[r2SCAN] CsRbSrSe2O8 (R3m) (remark: doubtful: the cell and its end members may not have kept one structure): mixing energy relative to Rb₂SrSe₂O₈ and Cs₂SrSe₂O₈ in the R3̄m structure = 4.191 meV atom⁻¹
[LDA] Pd₃S (#63): ΔHf = -0.3 eV per atom
[r²SCAN+rVV10 shifted to the HSE06 gap] Mg2AuInSe4 (I-42m): calculated onset–gap separation (E_onset − E_gap) = 0.04 eV, lowest photon energy with direct absorption coefficient α_dir ≥ 10 μm⁻¹ = 2.75 eV, 589 nm absorption coefficient due to k-conserving transitions = 5.0 per μm, photovoltaic efficiency limit of a 0.5 μm film from direct optical transitions = 28.7 %
[r2SCAN] ZnGaAlO₄ (#74), 600 K: phonon thermal conductivity (κph) = 10 W/m·K, lattice contribution to thermal conductivity in the isotopically pure limit = 10 W/m·K, phonon thermal conductivity κph in grains of size 100 nm = 6.6 W/m·K, lattice thermal diffusivity = 2.7 mm²/s, CV per unit volume = 3.83 MJ/(m³ K), heat-capacity-weighted anharmonic phonon linewidth as a percentage of frequency = 2.8
[r²SCAN+SOC] MnCo₂GaN (#123): orbital moment of N for c-axis magnetisation = 0.004 μ_B, orbital moment per Co atom (M ∥ a) = 0.039 μ_B, orbital moment per N atom (M ∥ a) = 0.002 μ_B
[r²SCAN+U] Rb₂GaWF₆ (#225): mean combined spin moment of each W atom and the polarization it induces = 3 μ_B
[r2SCAN] KIrV₂O₈ (#12): magnetic moment per atom = 0.2 μB/atom
[r²SCAN+U] Ba2CuAlF9 (P21): calculated band gap = 2.6 eV
[r²SCAN with HSE06 band edges] a-Al₂O₃ with a crystalline Pt₃W overlayer, interfacial oxygen 7 nm⁻² (remark: a learned potential made the glass; doubtful): ΦBp = 2.078 eV
[r2SCAN] BaSb₂B₄O₁₂ (#15): shortest B–O bond length = 1.36 Å, shortest Sb–O bond length = 1.94 Å, shortest Ba–O bond length = 2.81 Å
[HSE06] CaTiTeO₆ (#149), F_O center: (+1/−1) CTL above the VBM = 3.34 eV, (+1/−1) CTL below the CBM = 0.95 eV
[r²SCAN+rVV10] NaCmCl4 (P-1): EFG Vzz (Na) = -0.23 ×10²¹ V/m², Na quadrupolar asymmetry parameter ηQ = 0.60, size of the Na NMR quadrupolar coupling CQ = 0.571 MHz, highest nuclear quadrupole resonance frequency of sodium = 0.302 MHz
[r2SCAN] PdNiGe2Si2 (R-3m), on the lattice of CoNiGe2Si2: average DOS within approximately ±0.2 eV of the Fermi level = 0.300 states/eV per atom
[HSE06] pyrochlore Y₂Ge₂O₇ (#227): mean atomic volume = 11 Å³ per atom [measured: Y2Ge2O7 (P43212): volume 13.01 Å³/atom (295 K, diffraction)]
[r2SCAN] CaPd6Ag5 (Immm): volume-normalized absorption cross section of a small nanosphere in water (400–700 nm) = 21 μm²/μm³, volume-normalized absorption cross section of a small nanosphere in water (700–1350 nm) = 7.7 μm²/μm³
[r2SCAN] PbFCl-type NdSeF: B0 = 95 GPa